Calculations on SrNi2GeP in P4/nmm with r²SCAN yield an incompressibility of 66 GPa.
With r2SCAN+rVV10, we obtain for NiMn2VO6 in P1 a maximum local moment m_max of 3.73 μ_B and a FM stabilisation energy against the most favourable competing order of -51 meV per magnetic atom.
With GGA-PBE, we obtain for a (10-10) slab of hexagonal Al5Mo in P6322, no. 182 (film 4.3 angstroms in thickness) a workfunction of 4.40 eV.
As measured, F3Mg3N (Pm-3m) has a volume of 10.71 Å³/atom (diffraction). Calculations on cubic F3Mg3N in Pm-3m, no. 221 with r²SCAN yield a cell volume per atom of 10.6 A^3/atom.
With HSE06@PBE, we obtain for rhombohedral AsB2Sb in R3m, no. 160 (P = 4 GPa) a computed band gap E_g of 1.20 eV.
With GGA-PBE, we obtain for body-centered tetragonal indium (applied [001]–[100] shear of +4.5%) a N(E) within ~0.2 eV of E_F of 0.459 states/eV per atom, an average Fermi velocity of 14.28 10⁵ m/s, a ΔE vs. the undeformed cell of 1.119 meV per atom and a τ of 0.316 GPa.
Experimentally, Ag2Se (P212121) has a formation enthalpy of -42.8 kJ/mol (at 298 K, by solid-state galvanic cell measurements). With PBEsol+D3(BJ), we obtain for cubic silver selenide (Ag2Se) in Fm-3m, no. 225 a formation energy per atom of 0.08 eV per atom.
Calculations on rhombohedral lithium metaphosphate (LiPO3) in R-3c, no. 167 with GGA-PBEsol yield a static ε_r of 7.1.
Calculations on orthorhombic BeF3Rb in Cmc21, no. 36 with HSE yield a computed smallest valence-to-conduction band separation at the same k-point of 8.99 eV.
Calculations on trigonal GaInN3Sc in P3m1, no. 156 ((0001) in-plane biaxial strain of +1.5%) with HSE yield a computed band gap E_g of 2.69 eV.
Calculations on orthorhombic As2Au2Hg in Cmcm, no. 63 with r2SCAN+rVV10 yield a ΔE vs. competing phases of 25 meV per atom.
With SevenNet-0 (machine-learned potential), we obtain for a (111) slab of L12 Co3Pt (film 4.2 angstroms in thickness) a surface energy of 1.48 J m⁻².
With PET-OMAD-S (machine-learned potential), we obtain for trigonal ordered Cd0.5Zn0.5S0.5Se0.5 in P3m1, no. 156 (constrained to the HgZnSSe lattice) a Hill shear modulus of 21.59 GPa, a Young's modulus (Voigt–Reuss–Hill average) of 57.49 GPa, a stiffness matrix element C11 of 82.18 GPa, a stiffness matrix element C12 of 42.57 GPa, a stiffness matrix element C13 of 38.25 GPa and a stiffness matrix element C33 of 110.9 GPa.
Calculations on orthorhombic F7HfSc in Cmmm, no. 65 (element: F, temperature: 800, vacancies: 0) with PET-MAD corrected by r2SCAN, by classical dynamics yield a log₁₀ σ_F (ionic, 800 K, perfect crystal, value or upper limit) of -1.37 log₁₀ of S/cm.
With r2SCAN+rVV10, we obtain for tetragonal ordered Rb0.5Li0.5Cl in P4/nmm, no. 129 a cell volume per atom of 25.3 A^3/atom.
With PBEsol, harmonic, we obtain for tetragonal LiNi3O4 in I4/mmm, no. 139 a minimum PBEsol ω_opt at Γ (< 0 if imaginary) of 186 cm^-1, a highest zone-centre vibrational frequency in PBEsol neglecting LO–TO splitting of 541 cm^-1, a min ω_ph(q) over cell-doubling q (PBEsol, < 0 if imaginary) of 117 cm^-1, a GGA-PBEsol frequency of the leading phonon instability (negative, 0 if absent) of 0 cm^-1, an ω_max (PBEsol phonons) of 543 cm^-1 and a centroid of the PBEsol phonon density of states of 314 cm^-1.